compound	space group	system	measured	theory	volume [A^3/atom]
tetragonal Sn<sub>6</sub>Rh<sub>4</sub>Ca	#121	-	-	DFT-r2SCAN	21.2
pyrite-type OsTe<sub>2</sub>	-	-	volume = 21.81 Å³/atom (diffraction)	OFR2	21.9
monoclinic PdFeLaSb<sub>2</sub>	#11	-	-	DFT-r2SCAN	22.3
cubic HgTe	#216	+3% axial strain in the [111] direction	unstrained HgTe (F-43m): volume = 34.01 Å³/atom (diffraction)	DFT-r2SCAN	36.1
orthorhombic Au<sub>3</sub>Ag<sub>2</sub>Sb	#65	-	-	DFT-r2SCAN	18.7
Rb4PtO2	R-3m	-	-	r2SCAN+rVV10	23.9
monoclinic W<sub>2</sub>TaZrC<sub>4</sub>	#12	-	-	DFT-PBEsol	10.9
tetragonal Cu<sub>5</sub>Ru	#123	-	-	BEEF-vdW	12.6
Ba4Zn2As2BiSb	Pm	-	-	SevenNet-0 (machine-learned potential)	37.0
tetragonal Au<sub>3</sub>MgSr<sub>2</sub>As<sub>4</sub>	#115	-	-	DFT-r2SCAN	22.4
herbertsmithite (Cu<sub>3</sub>ZnO<sub>6</sub>H<sub>6</sub>Cl<sub>2</sub>)	-	-	volume = 10.49 Å³/atom (150 K, diffraction)	r2SCAN+U	10.5
orthorhombic CrB<sub>2</sub>	#55	-	CrB2 (P6/mmm): volume = 7.82 Å³/atom (diffraction)	DFT-r2SCAN	8.6
tetragonal Pb<sub>3</sub>AlHf<sub>8</sub>	#89	-	-	DFT-PBEsol	22.0
Ce4RuPt3	Pmm2	-	-	DFT-r2SCAN	23.4
monoclinic Ni<sub>2</sub>Ag<sub>4</sub>F<sub>9</sub>	#15	-	-	r2SCAN+U	14.0
AgCuCdGeSeS₃	P1	-	-	DFT-r2SCAN	22.1
La2ScTiS6	P21/c	-	-	DFT-r2SCAN	22.2
cubic NiYSb	#216	-	volume = 20.96 Å³/atom (diffraction)	PET-MAD-S 1.6+D3(BJ) (machine-learned potential)	20.7
tetragonal Zn<sub>4</sub>Pd<sub>4</sub>Mg<sub>5</sub>	#87	-	-	DFT-r2SCAN	16.7
orthorhombic NaKCs<sub>2</sub>OI<sub>2</sub>	#71	-	-	PET-OMat-S (machine-learned potential)	39.5
Cs3Rb3TeSe5	P31m	2 + 2 superlattice	-	PET-OMat-S+D3(BJ) (machine-learned potential)	42.6
tetragonal OsCs<sub>2</sub>BrCl<sub>5</sub>	#107	-	-	r2SCAN+rVV10	29.6
MnFeF6	P2/c	-	-	r2SCAN+U	12.6
tetragonal ordered In<sub>2.5</sub>Ga<sub>0.5</sub>S<sub>4</sub>	#82	at a pressure of 2 GPa	-	DFT-PBEsol	21.6
monoclinic MgGeSb<sub>2</sub>O<sub>8</sub>	#12	-	-	DFT-PBEsol	12.5
tetragonal CuHfSc<sub>4</sub>	#123	-	-	DFT-PBEsol	21.0
monoclinic Ca<sub>4</sub>TeSBr<sub>2</sub>	#10	-	-	r2SCAN+D3(BJ)-ATM+SOC	26.7
tetragonal Ag<sub>8</sub>Ge	#139	-	-	SOGGA11	18.5
triclinic MnNi<sub>3</sub>Nd<sub>4</sub>O<sub>12</sub>	#2	-	-	r2SCAN+U	11.3
Ta2V3	Fmmm	at 8 GPa	-	DFT-HSE06	14.6
monoclinic InK<sub>2</sub>RbCl<sub>4</sub>	#10	-	-	r2SCAN+rVV10	31.8
trigonal Bi<sub>2</sub>La<sub>3</sub>Se	#164	-	-	r2SCAN+rVV10	33.5